Calculated properties

Formula; Symmetry; Method; Remark; Optical index n; Δn; lab value
MnO5SiTi; P-1; HSE06, on the structure from r2SCAN+U, of the electrons alone, at long wavelengths; -; 1.991; 0.131; -
CuB2O4; I-42d; DFT (LDA); of the electrons alone, at long wavelengths; 2.46; 0.335; refractive index 1.75 (at 589 nm), size of the birefringence 0.0031 (at 800 nm, 293 K, static birefringence at the 1.55 eV probe energy)